Calculated properties

With PBE+D3(BJ), we obtain for a N-on-O substitution in alpha-SnO (space group P4/nmm) (1-in-16 replacement) an a of 3.820 Å, a cell length c of 4.735 Å, a mean dopant-site bond length (CN = 4) of 2.176 Å and a volumetric strain based on volume per atom of -1.036 %.
Calculations on B2 RuAl (space group Pm-3m) (at 5 GPa) with DFT-PBEsol yield an a of 2.954 Å, a density of 8.247 g/cm³, an average distance from each atom to its closest neighbor of 2.558 Å, a min. Al–1NN distance of 2.558 Å, a maximum distance from Al to its first-shell neighbors of 2.558 Å and a volumetric strain of -2.140 %. As measured, RuAl (Pm-3m) at ambient pressure has a = 2.992 Å (quoted from Fleischer et al.). As measured, RuAl (CsCl type (B2), Pm-3m) at ambient pressure has a density of 7.87 g/cm³ (theoretical density).
Calculations on H2CdO2 (space group P-3m1) ((0001) plane strained biaxially by -1%) with PBE+D3(BJ) yield an a of 3.506 Å, a cell length c of 4.614 Å, a density of 4.952 g/cm³, an average distance from each atom to its closest neighbor of 1.238 Å, a min. O–1NN distance of 0.969 Å and a maximum distance from O to its first-shell neighbors of 0.969 Å. When unstrained H2CdO2 (P-3m1) is measured, a = 3.475, c = 4.67 Å and the density is 4.79 g/cm³ (given as specific gravity).
Calculations on Cd5SSe2Te2 (space group R3m) (-1% strain applied along the [0001] axis) with DFT-PBE yield an a of 4.479 Å, a cell length c of 54.19 Å, a density of 5.330 g/cm³, an average distance from each atom to its closest neighbor of 2.683 Å, a min. Se–1NN distance of 2.668 Å and a maximum distance from Se to its first-shell neighbors of 2.713 Å.